Simulation summary

Task: estimate the r2SCAN+U result for MnVO4 (Pc).
Answer: volume 10 A^3/atom

Measurements on TaC (fcc, Fm-3m) find a density of 14.48 g/cm³.
Task: estimate the PBEsol result for WC-type TaC (P-6m2).
Answer: mass density 14.12 g/cm3, average distance from each atom to its closest neighbor 2.258 Å, a 3.027 Å, c-axis lattice parameter 2.859 Å and mean C-site bond distance (CN = 6) 2.258 Å

Q: What does GLLB-SC give for MgZnTe2 (P63mc)?
A: The hole effective mass mh* harmonically averaged over directions is 0.338 m_e.

As measured, Cs2TiF6 (P-3m1) has a density of 4.1 g/cm³.
Q: What does HSEsol give for Cs2TiF6 (P-3m1)?
A: The calculated direct band gap is 7.38 eV, the mass density is 4.35 g/cm3 and the E_compound − E_competing phases is -46 meV/atom.

When MnZnSb (ZrSiSe type, P4/nmm) is measured, the density is 7.11 g/cm³ (refined occupancies Mn 0.889, Zn 0.942, X-ray diffraction).
Q: What does r²SCAN give for MnZnSb (R3m)?
A: The mass density is 6.56 g/cm3, the cohesive energy is 2.47 eV atom⁻¹ and the electronic DOS g(EF) is 0.297 per eV per atom.

Experiment gives AuCu (P4/mmm) a = 2.8, c = 3.67 Å (X-ray diffraction). Experiment gives AuCu (tetra-auricupride, P4/mmm) a density of 15.03 g/cm³.
Task: estimate the PBEsol result for L10 AuCu (P4/mmm).
Answer: mass density 15.22 g/cm3, average distance from each atom to its closest neighbor 2.676 Å, a 2.826 Å, c-axis lattice parameter 3.560 Å and mean Au-site bond distance (CN = 12) 2.726 Å

Q: What does HSE06 give for TlBiF4 (P4/mmm)?
A: The calculated bandgap is 4.6 eV.

Task: estimate the PBE result for GdSeF (P4/nmm).
Answer: mass density 7.58 g/cm3, E_compound − E_competing phases 4 meV/atom and cohesive energy 5.34 eV atom⁻¹

Task: estimate the r2SCAN+rVV10 result for KAgI2 (Pnma).
Answer: magnetic moment 0.0 Bohr magnetons per atom

Task: estimate the HSE06 result for Ba2MgTeO6 (Fm-3m).
Answer: formation energy per atom -2.3 eV atom⁻¹

Q: What does r2SCAN give for SnS, doped with 10^20.2 cm⁻³ Na, grown at 700 °C with anion share 1?
A: The log₁₀ of the free-hole density nh in cm⁻³ is 20.48 and the common logarithm of the compensating charge per cubic centimetre is 15.89.

Q: What does r²SCAN give for GdMg6Rh3 (P6/mmm)?
A: The mass density is 5.34 g/cm3, the E_compound − E_competing phases is 124 meV/atom, the cohesive energy is 3.39 eV atom⁻¹ and the electronic DOS g(EF) is 0.40 per eV per atom.